LiUO3 (R3c) was studied in LDA+U, where its max. atomic spin moment m$_s$ equals 0.859 μ_B.
Within PBEsol+U, CaMoAsO6 (P312) is found to have a max. atomic spin moment m$_s$ of 0.888 μ_B.
Within PBEsol, molybdenum trifluoride (MoF$_3$) (R$\bar{3}$c) (remark: not the ground state) is found to have a max. atomic spin moment m$_s$ of 1.953 μ_B. In experiments on it, the ordered moment is 3 μB (distorted ReO3 type, for Mo).
cubic perovskite VCsF$_3$ was studied in PBEsol+SOC, where its max. atomic spin moment m$_s$ equals 2.631 μ_B and its largest single-atom μ$_{orb}$ (magnitude) equals 0.044 μ_B.
ScFeF$_6$ (R$\bar{3}$) (same cell size and shape as FeAuF$_6$) was studied in r²SCAN+rVV10, where its max. atomic spin moment m$_s$ equals 4.197 μ_B.
Al$_4$NbEr (F$\bar{4}$3m) was studied in PBEsol, where its max. atomic spin moment m$_s$ equals 2.639 μ_B.
Within MGGAC, CrBiCl$_6$ (C2) (same cell size and shape as BiCrBr$_6$) is found to have a max. atomic spin moment m$_s$ of 2.940 μ_B.
BaFePtO6 (P-31c) (spins alternating (0001) planes) was studied in r²SCAN, where its max. atomic spin moment m$_s$ equals 2.368 μ_B.
Sr2UCu2S5 (C2/m) (+1% uniaxial strain along [001]) was studied in LDA, where its max. atomic spin moment m$_s$ equals 1.720 μ_B.
Within HSE06, the point defect Se$_{Al}$ in calcium titanate-type magnesium aluminate (1 in every 12 substituted) (remark: doubtful: differences from other cells or methods may come from unequal k-meshes, smearings or other settings) is found to have a max. atomic spin moment m$_s$ of 0.217 μ_B.
Within rVV10, CrSiTe3 (R-3) (+2.4% uniaxial strain along [1-100], other dimensions held) is found to have a max. atomic spin moment m$_s$ of 3.142 μ_B, a strain energy per atom of 4.621 meV/atom and a uniaxial stress σ (positive in tension) of 2.121 GPa. Experimentally, unstrained CrSiTe3 (layered rhombohedral, R-3) has an ordered moment of 2.86 μB (single crystal, for Cr, 2 K, dc magnetization).
K2MnF4 (Fmmm) was studied in LDA, where its max. atomic spin moment m$_s$ equals 4.775 μ_B. Measurements on K2MnF4 (K2NiF4 type, I4/mmm) find an ordered moment of 4.54 μB (single crystal, for Mn, 4.2 K, neutron scattering).
VInCaF$_6$ (P312) was studied in HSE06, where its max. atomic spin moment m$_s$ equals 1.662 μ_B.
Within r²SCAN+D3(BJ), a neutral H vacancy (site 1 of 3) in Be2H3BO5 (P1) (33-atom cell) (remark: doubtful: the result may have an error that comes from the set-up or the analysis) is found to have a max. atomic spin moment m$_s$ of 0.292 μ_B.
CsGdS2 (R-3m) was studied in PBEsol, where its max. atomic spin moment m$_s$ equals 6.892 μ_B.
NiO (R-3m) was studied in r²SCAN, where its max. atomic spin moment m$_s$ equals 1.556 μ_B. In experiments on it, the ordered moment is 1.8 μB (NaCl type, rhombohedrally distorted, for Ni).
Within HISS, Fe$_3$As$_2$O$_8$ (P$\bar{1}$) ((001) biaxial strain, ε = +1%) is found to have a max. atomic spin moment m$_s$ of 3.564 μ_B.
VOF2 (Imm2) (spins 90° spiral) was studied in HSE06+D3(BJ), where its max. atomic spin moment m$_s$ equals 1.098 μ_B and its relative energy (FM start = 0) equals -0.206 meV per V atom.
CoScC (P4$_2$/mmc) (opposite spins on successive (001) layers) was studied in WC (remark: doubtful), where its max. atomic spin moment m$_s$ equals 0.000 μ_B.
Within HSE06, a MnKSbI$_6$(11$\bar{2}$0) slab (P312) (7.6 Å thick) (remark: doubtful: the result may have an error that comes from the set-up or the analysis) is found to have a max. atomic spin moment m$_s$ of 4.607 μ_B.
Within HSE06, CrCs$_2$ClBr$_5$ (I4mm) ((001) biaxial strain, ε = +1.2%) is found to have a max. atomic spin moment m$_s$ of 3.029 μ_B.
Within r²SCAN+rVV10, the (001) surface of K2NiCl4 (I4/mmm) (15.0 Å film) is found to have a max. atomic spin moment m$_s$ of 1.667 μ_B.
Fe$_2$HfSr$_3$O$_9$ (P$\bar{3}$m1) was studied in r²SCAN, where its max. atomic spin moment m$_s$ equals 3.362 μ_B.
V$_2$Si$_2$O$_7$ (Fd$\bar{3}$m) was studied in HSEsol, where its max. atomic spin moment m$_s$ equals 1.899 μ_B.
CuAu3F8 (C2/m) was studied in r²SCAN+rVV10, where its max. atomic spin moment m$_s$ equals 0.687 μ_B and its mixing enthalpy with respect to Cmce AuF$_2$ and Cmce CuF$_2$ equals -10.92 meV/atom.
Within HISS, CrCaOSe (Pmn2$_1$) (same cell size and shape as CaCrOS) is found to have a max. atomic spin moment m$_s$ of 3.043 μ_B.
α-iron(III) oxide was studied in HSE06, where its max. atomic spin moment m$_s$ equals 4.264 μ_B. Experiment gives it an ordered moment of 4.22 μB (for Fe).
InCrGaF6 (C2) was studied in r²SCAN+rVV10, where its max. atomic spin moment m$_s$ equals 3.312 μ_B.
MnPtTe (R3m) (-1% uniaxial strain along [1-100]) was studied in HSE06, where its max. atomic spin moment m$_s$ equals 4.420 μ_B.
The (010) surface of Cu2NiO3 (Pmmn) (9.3 Å film) was studied in PBEsol (remark: not the ground state; doubtful), where its max. atomic spin moment m$_s$ equals 0.743 μ_B.
TiTaO4 (P21212) was studied in HSE06, where its max. atomic spin moment m$_s$ equals 0.860 μ_B.
SrMoF6 (I4/m) (+1% uniaxial strain along [110]) was studied in r²SCAN, where its max. atomic spin moment m$_s$ equals 1.282 μ_B, its strain energy per atom equals 0.803 meV/atom and its uniaxial stress σ (positive in tension) equals 1.171 GPa.